α-Sc: calculated and measured properties

Poisson's ratio: measured: 0.279 (α); 0.269 | calculated: HSE06 hybrid DFT 0.219; PBE0 0.209; r2SCAN meta-GGA 0.277; vdW-DF2 0.261; MS2 0.228; DFT (PBE) 0.256; HSE06+D3 0.213; DFT (PBEsol) 0.25; PET-MAD-S 1.6 (machine-learned potential) 0.208; PBE+D3 0.248; MACE-MPA-0 (machine-learned potential) 0.21; DFT-LDA 0.252; PET-OMAD-S (machine-learned potential) 0.278; r2SCAN+D3 0.232
Heat capacity at 300 K: measured: 25 J/(mol K) (heat capacity, α, 300 K); 25.5 J/(mol K) (heat capacity, hexagonal, 273 K); 25.6 J/(mol K) (heat capacity, hcp); 25.52 J/(mol K) (heat capacity, hexagonal) | calculated: r2SCAN meta-GGA 24.5 J/(K mol Sc); PET-OMAD-S (machine-learned potential) 23.98 J/(K mol Sc); DFT (PBEsol) 25.1 J/(K mol Sc)
Density: measured: 3 g/cm³ (298 K) | calculated: DFT (PBEsol) 3.158 g/cm³; DFT (PBE) 3.03 g/cm³; DFT-LDA 3.311 g/cm³; rev-vdW-DF2 3.12 g/cm³; r2SCAN meta-GGA 2.99 g/cm³; r2SCAN+rVV10 3.02 g/cm³
Lattice constant c: measured: 5.28 Å (hexagonal); 5.265 Å (hcp, 293 K); 5.27 Å (293 K); 5.25 Å (hcp (A3)) | calculated: B3LYP 5.332 Å; vdW-DF-cx 5.085 Å; PBE0 5.337 Å; LAK 5.398 Å; r2SCANh 5.349 Å; HSE06 hybrid DFT 5.34 Å; SCAN 5.345 Å; revTPSS 5.134 Å; r2SCAN meta-GGA 5.195 Å; DFT (PBEsol) 5.082 Å; DFT-LDA 4.986 Å; optB88-vdW 5.094 Å; DFT (PBE) 5.162 Å; MS2 5.307 Å
C44: measured: 27.7 GPa (hcp, single crystal, 298 K) | calculated: HSE06 hybrid DFT 40.1 GPa; PET-OMat-S (machine-learned potential) 26.44 GPa; HSE06+D3 44 GPa; optB86b-vdW 31.5 GPa; DFT (PBE) 29.19 GPa; r2SCAN+rVV10 35.9 GPa; BEEF-vdW 34.2 GPa; PET-OMAD-S (machine-learned potential) 25.98 GPa; r2SCAN meta-GGA 26.95 GPa; rVV10 30.7 GPa; rev-vdW-DF2 31.5 GPa; DFT-LDA 34.7 GPa; vdW-DF2 28.7 GPa; PBE0 41.8 GPa
Resistivity at 300 K: measured: 55 μΩ cm (293 K); 61 μΩ cm (hcp); 56.2 μΩ cm (electrical conductivity); 58.8 μΩ cm (273 K, electrical conductivity) | calculated: r2SCAN meta-GGA 57.01 μΩ cm; DFT (PBEsol) 41.31 μΩ cm
Lattice constant a: measured: 3.296 Å (diffraction); 3.31 Å (hcp, 298 K); 3.308 Å (hcp, 298 K) | calculated: PBE0 3.291 Å; DFT (PBEsol) 3.277 Å; rVV10 3.306 Å; r2SCAN meta-GGA 3.329 Å; revTPSS 3.297 Å; B3LYP 3.298 Å; HSE06 hybrid DFT 3.294 Å; AM05 3.285 Å; DFT-LDA 3.231 Å; DFT (PBE) 3.32 Å; vdW-DF2 3.337 Å; MS2 3.286 Å; r2SCANh 3.286 Å; PBE+D3 3.269 Å
C33: measured: 107 GPa (single crystal); 106.9 GPa (α, hcp, 300 K); 106.2 GPa (single crystal, 300 K); 105.1 GPa (α, close-packed hexagonal, single crystal, 300 K) | calculated: HSE06+D3 156 GPa; rVV10 105 GPa; PBE0 143 GPa; r2SCAN meta-GGA 98.08 GPa; MACE-MPA-0 (machine-learned potential) 87.92 GPa; DFT-LDA 113 GPa; revPBE+D3 109 GPa; r2SCAN+D3 129 GPa; DFT (PBEsol) 106.1 GPa; PBE+D3 108 GPa; DFT (PBE) 100.4 GPa; vdW-DF3-opt2 106 GPa; optB86b-vdW 106 GPa; HSE06 hybrid DFT 141 GPa
Debye temperature: measured: 355 K (from elastic constants, from measured room-temperature elastic constants); 345.3 K (α, 0 K, calorimetric); 359 K (hex, low-temperature value) | calculated: revTPSS 378 K; r2SCAN+D3 401 K; DFT (PBE) 368 K; B3LYP 400 K; PBE0 431 K; RPBE 354 K; DFT-LDA 390 K; revPBE 354 K; DFT (PBEsol) 380.3 K; PET-MAD-S 1.6 (machine-learned potential) 384.7 K; SCAN 379 K; HSE06 hybrid DFT 419 K; revPBE+D3 387 K; r2SCAN meta-GGA 347.5 K
Grüneisen parameter at 300 K: measured: 1.16 (hcp (α), 298 K); 1.17 (hcp, lattice part, thermal expansion and heat capacity) | calculated: r2SCAN meta-GGA 0.804; PET-OMAD-S (machine-learned potential) 0.732; DFT (PBEsol) 0.874